Calculated properties

compound & space group & case & experimental value & functional & result \\
\hline
AlFe$_3$Sn$_2$ & P6/mmm, No. 191 & - & - & PBEsol+DMFT & Sommerfeld coefficient γ 158.16 mJ/(mol K²) \\
AgAu$_2$SrZn & I$\bar{4}$m2, No. 119 & - & - & DFT-r2SCAN & ΔE$_{hull}$ 57 meV/atom; crystal binding energy relative to isolated atoms 3.06 eV per atom; DOS at E$_F$ 0.38 per eV per atom; unenhanced Sommerfeld coefficient γ 4.50 mJ/(mol K²); ρ 9.82 g/cm^3; formation energy E$_f$ calculated with spin–orbit coupling (SOC) -0.464 eV per atom \\
H$_2$O$_{12}$S$_3$Th & P$\bar{1}$, No. 2 & - & - & DFT-r2SCAN & phonon entropy S$_{ph}$(50 K) 31 J/(mol K); phonon entropy S$_{ph}$(100 K) 94 J/(mol K); phonon entropy S$_{ph}$(200 K) 209 J/(mol K); phonon entropy S$_{ph}$(298 K) 302 J/(mol K); phonon entropy S$_{ph}$(600 K) 524 J/(mol K); phonon entropy S$_{ph}$(1000 K) 720 J/(mol K) \\
CaO & P6$_3$/mmc, No. 194 & - & CaO (Fm-3m): linear thermal expansion coefficient 13 10⁻⁶/K (ceramic, 298 to 673 K, 96.3% dense), linear thermal expansion coefficient 13 10⁻⁶/K (ceramic, 293 to 1273 K), Grüneisen parameter 1.19, heat capacity 42 J/(mol K) (298.15 K, evaluated compilation) & DFT-PBEsol & lowest zone-center optical phonon frequency (negative if imaginary) 200.5 cm⁻¹; average linear thermal expansion coefficient at 300 K 9.352 ×10⁻⁶ K⁻¹; in-plane (⊥ c) coefficient of linear thermal expansion at 300 K 7.767 ×10⁻⁶ K⁻¹; linear thermal expansivity along c at 300 K 12.52 ×10⁻⁶ K⁻¹; heat-capacity-weighted average of the mode Grüneisen parameters at 300 K 1.219; C$_p$ at 300 K 42.08 J/(mol K) \\
LaPd3Zn9 & C2/m & - & - & DFT-r2SCAN & ΔE$_{hull}$ 68 meV/atom; crystal binding energy relative to isolated atoms 2.67 eV per atom; DOS at E$_F$ 0.46 per eV per atom; unenhanced Sommerfeld coefficient γ 14.0 mJ/(mol K²); ρ 8.31 g/cm^3 \\
CrFeNbTa(110) surface & P4mm, No. 99 & d$_{slab}$ = 4.3 Å & - & PBEsol+DMFT & Sommerfeld coefficient γ 33.168 mJ/(mol K²) \\
AgPd$_{14}$Zn & Amm2, No. 38 & - & - & DFT-r2SCAN & ΔE$_{hull}$ 27 meV/atom; crystal binding energy relative to isolated atoms 3.93 eV per atom; DOS at E$_F$ 1.03 per eV per atom; unenhanced Sommerfeld coefficient γ 38.9 mJ/(mol K²); ρ 11.51 g/cm^3 \\
AsGa$_3$O$_7$ & R3m, No. 160 & - & - & DFT-r2SCAN & constant-volume heat capacity at 50 K 30 J/(mol K); constant-volume heat capacity at 100 K 81 J/(mol K); constant-volume heat capacity at 200 K 156 J/(mol K); constant-volume heat capacity at 298 K 198 J/(mol K); constant-volume heat capacity at 600 K 248 J/(mol K); constant-volume heat capacity at 1000 K 264 J/(mol K) \\
Sc4SbTe3 & I4/mmm & - & - & r2SCAN+rVV10, harmonic & highest frequency in the r²SCAN phonon dispersion 226 cm⁻¹; DFT (r2SCAN) vibrational entropy at T = 298 K 309.6 J/(mol K); phonon ω$_{min}$ (r2SCAN, negative if imaginary, else 0) 0 cm⁻¹; single-axis r.m.s. atomic displacement √⟨u²⟩ of Te at T = 0 K (r2SCAN meta-GGA) 0.0384 Å; tellurium phonon band centre ω$_{av}$ (r2SCAN) 111 cm⁻¹; Te-sublattice mean force constant at the r2SCAN level 112 N/m \\
SrFeGe2 & P21/m & - & - & DFT-r2SCAN & ΔE$_{hull}$ 116 meV/atom; crystal binding energy relative to isolated atoms 3.87 eV per atom; DOS at E$_F$ 0.38 per eV per atom; unenhanced Sommerfeld coefficient γ 3.60 mJ/(mol K²); ρ 5.73 g/cm^3 \\
As$_2$Ni$_5$Sn & Immm, No. 71 & - & - & DFT-r2SCAN & ΔE$_{hull}$ 34 meV/atom; crystal binding energy relative to isolated atoms 4.25 eV per atom; DOS at E$_F$ 0.64 per eV per atom; unenhanced Sommerfeld coefficient γ 12.08 mJ/(mol K²); ρ 8.70 g/cm^3; formation energy E$_f$ calculated with spin–orbit coupling (SOC) -0.220 eV per atom \\
B$_4$Re$_4$Ta$_7$ & Immm, No. 71 & - & - & r2SCAN, harmonic, at constant volume & harmonic vibrational heat capacity at 298 K calculated with r2SCAN 312 J/(mol K) \\
Cu$_2$GeTe$_3$ & Imm2, No. 44 & - & Cu2GeTe3 (phase not stated): standard entropy 236 J/(mol K) (298 K, EMF) & PET-OMAD-S (machine-learned potential) & lowest zone-center optical phonon frequency (negative if imaginary) 42.84 cm⁻¹; average linear thermal expansion coefficient at 300 K 8.604 ×10⁻⁶ K⁻¹; heat-capacity-weighted average of the mode Grüneisen parameters at 300 K 0.943; C$_p$ at 300 K 145.14 J/(mol K); entropy at 298.15 K 251.64 J/(mol K) \\
AlCoRh$_2$(11$\bar{2}$0) surface & P3m1, No. 156 & d$_{slab}$ = 8.0 Å & - & PBEsol+DMFT & Sommerfeld coefficient γ 36.380 mJ/(mol K²) \\
Rb2(OH)Br & P21/m & - & - & r2SCAN+rVV10 & phonon entropy S$_{ph}$(50 K) 38.0 J/(mol K); phonon entropy S$_{ph}$(100 K) 85.5 J/(mol K); phonon entropy S$_{ph}$(200 K) 148.0 J/(mol K); phonon entropy S$_{ph}$(298 K) 189.0 J/(mol K); phonon entropy S$_{ph}$(600 K) 266.0 J/(mol K); phonon entropy S$_{ph}$(1000 K) 325.0 J/(mol K) \\
Cu$_3$Rh$_2$Sr & Cmcm, No. 63 & - & - & DFT-r2SCAN & ΔE$_{hull}$ 72 meV/atom; crystal binding energy relative to isolated atoms 4.14 eV per atom; DOS at E$_F$ 0.48 per eV per atom; unenhanced Sommerfeld coefficient γ 6.78 mJ/(mol K²); ρ 7.68 g/cm^3 \\
Fe$_6$MnSi & Cmmm, No. 65 & - & - & DFT-r2SCAN & ΔE$_{hull}$ 84 meV/atom; crystal binding energy relative to isolated atoms 4.54 eV per atom; DOS at E$_F$ 0.53 per eV per atom; unenhanced Sommerfeld coefficient γ 9.92 mJ/(mol K²); ρ 7.47 g/cm^3 \\
GaN$_2$NiZr$_4$ & P$\bar{6}$m2, No. 187 & - & - & PBEsol+DMFT & Sommerfeld coefficient γ 18.136 mJ/(mol K²) \\
Ni$_4$RhZr & F$\bar{4}$3m, No. 216 & - & - & DFT-r2SCAN & ΔE$_{hull}$ 0.0 meV/atom; crystal binding energy relative to isolated atoms 5.33 eV per atom; DOS at E$_F$ 0.89 per eV per atom; unenhanced Sommerfeld coefficient γ 12.60 mJ/(mol K²); ρ 9.42 g/cm^3 \\
CaSc2In9 & P4/mmm & - & - & DFT-r2SCAN & ΔE$_{hull}$ 19 meV/atom; crystal binding energy relative to isolated atoms 3.04 eV per atom; DOS at E$_F$ 0.49 per eV per atom; unenhanced Sommerfeld coefficient γ 13.8 mJ/(mol K²); ρ 6.82 g/cm^3 \\
ordered Ge$_{0.25}$Si$_{0.75}$ & P$\bar{3}$m1, No. 164 & - & - & DFT-PBEsol & lowest zone-center optical phonon frequency (negative if imaginary) 65.37 cm⁻¹; average linear thermal expansion coefficient at 300 K 2.865 ×10⁻⁶ K⁻¹; in-plane (⊥ c) coefficient of linear thermal expansion at 300 K 2.686 ×10⁻⁶ K⁻¹; linear thermal expansivity along c at 300 K 3.225 ×10⁻⁶ K⁻¹; heat-capacity-weighted average of the mode Grüneisen parameters at 300 K 0.450; C$_p$ at 300 K 20.81 J/(mol K) \\
Ca$_2$Pt$_9$Sr & R$\bar{3}$m, No. 166 & - & - & DFT-r2SCAN & ΔE$_{hull}$ 0.0 meV/atom; crystal binding energy relative to isolated atoms 5.58 eV per atom; DOS at E$_F$ 0.50 per eV per atom; unenhanced Sommerfeld coefficient γ 14.0 mJ/(mol K²); ρ 14.29 g/cm^3; formation energy E$_f$ calculated with spin–orbit coupling (SOC) -0.798 eV per atom \\
O$_7$Ti$_2$Tl$_2$ & C2/m, No. 12 & - & - & a learned potential, harmonic, on a structure that the potential relaxed and DFT didn't & ω$_{upper}$/ω$_{lower}$ of the lowest phonon gap (MLIP, 1 if none) 1.06; zero-point vibrational energy (ZPVE) from a machine-learning interatomic potential 63.3 meV/atom; S$_{vib}$ (298 K, MLIP) 249 J/(mol K) \\
CoPt2Cu & R3m & (11-20) surface, 6.7 Å film & - & PBEsol+DMFT & Sommerfeld coefficient γ 95.52 mJ/(mol K²) \\
BaIInO$_6$ & P312, No. 149 & - & - & DFT-r2SCAN & phonon entropy S$_{ph}$(50 K) 22.5 J/(mol K); phonon entropy S$_{ph}$(100 K) 62.1 J/(mol K); phonon entropy S$_{ph}$(200 K) 135.0 J/(mol K); phonon entropy S$_{ph}$(298 K) 196.2 J/(mol K); phonon entropy S$_{ph}$(600 K) 330.3 J/(mol K); phonon entropy S$_{ph}$(1000 K) 439.2 J/(mol K) \\
CuGaIrSr & R3m, No. 160 & - & - & DFT-r2SCAN & ΔE$_{hull}$ 58 meV/atom; crystal binding energy relative to isolated atoms 4.31 eV per atom; DOS at E$_F$ 0.47 per eV per atom; unenhanced Sommerfeld coefficient γ 4.40 mJ/(mol K²); ρ 8.02 g/cm^3; formation energy E$_f$ calculated with spin–orbit coupling (SOC) -0.389 eV per atom \\
In$_2$IrLi & Fm$\bar{3}$m, No. 225 & - & - & DFT-r2SCAN & ΔE$_{hull}$ 0.0 meV/atom; crystal binding energy relative to isolated atoms 3.78 eV per atom; DOS at E$_F$ 0.35 per eV per atom; unenhanced Sommerfeld coefficient γ 3.28 mJ/(mol K²); ρ 10.47 g/cm^3; formation energy E$_f$ calculated with spin–orbit coupling (SOC) -0.397 eV per atom \\
CuIn$_{12}$La$_4$ & Im$\bar{3}$m, No. 229 & - & - & DFT-r2SCAN & ΔE$_{hull}$ 22 meV/atom; crystal binding energy relative to isolated atoms 3.39 eV per atom; DOS at E$_F$ 0.42 per eV per atom; unenhanced Sommerfeld coefficient γ 17.0 mJ/(mol K²); ρ 7.51 g/cm^3 \\
Ni$_5$SbTe$_2$ & I4/mmm, No. 139 & at 4 gigapascals & - & PBEsol+DMFT & Sommerfeld coefficient γ 17.096 mJ/(mol K²) \\
La3ZnSn3 & C2/m & - & - & DFT-r2SCAN & ΔE$_{hull}$ 48 meV/atom; crystal binding energy relative to isolated atoms 4.10 eV per atom; DOS at E$_F$ 0.61 per eV per atom; unenhanced Sommerfeld coefficient γ 10.08 mJ/(mol K²); ρ 6.78 g/cm^3; formation energy E$_f$ calculated with spin–orbit coupling (SOC) -0.811 eV per atom \\
FRuS & P3m1, No. 156 & - & - & PBEsol+DMFT & Sommerfeld coefficient γ 10.785 mJ/(mol K²) \\
BaO & F$\bar{4}$3m, No. 216 & - & BaO (Fm-3m): heat capacity 47.78 J/(mol K) & r2SCAN, harmonic, at constant volume & harmonic vibrational heat capacity at 298 K calculated with r2SCAN 45.6 J/(mol K) \\